Simulation summary

[r2SCAN] Rb2AmTa2O7 (I4/mmm): volume = 15 Å^3/atom
[r2SCAN] YTi2Nb (P4/mmm): volume = 21 Å^3/atom
[r2SCAN] Sc₄Y₃CaTe₈ (R3̄m): volume = 28 Å^3/atom
[SevenNet-l3i5 (machine-learned potential)] Cr3Al (Fm-3m): volume = 13 Å^3/atom
[MACE-MPA-0 (machine-learned potential)] AlNi₂Pd (P4/mmm): volume = 13 Å^3/atom
[r2SCAN] NbCuK₂O₃Te (P4/nmm): volume = 18 Å^3/atom
[r2SCAN] La2Co2Te (P63/mmc): volume = 26 Å^3/atom
[r2SCAN] AmBa₂SbO₆ (R3̄): volume = 16 Å^3/atom
[r2SCAN] AlCuSeS (I2₁2₁2₁): volume = 20 Å^3/atom
[r2SCAN] Zn₂MgBi₃O₈ (P1̄): volume = 15 Å^3/atom
[r2SCAN] AlInPd₂ (P6₃/mmc): volume = 17 Å^3/atom
[r2SCAN] Sc₄P₃ (R3̄m): volume = 20 Å^3/atom
[HSE06] CuPdSr₂N (P4/mmm): volume = 21 Å^3/atom
[r2SCAN] MgAl₂S₄ (magnesium thioaluminate) (Cccm): volume = 20 Å^3/atom; vs measured: MgAl2S4 (Pnma): volume 19.10 Å³/atom (diffraction)
[HSE06] SiGe (P-3m1), -1.5% biaxial strain in the (0001) plane: volume = 21 Å^3/atom
[PET-OMat-S (machine-learned potential)] GaInAl₄N₂ (P6̄m2): volume = 14 Å^3/atom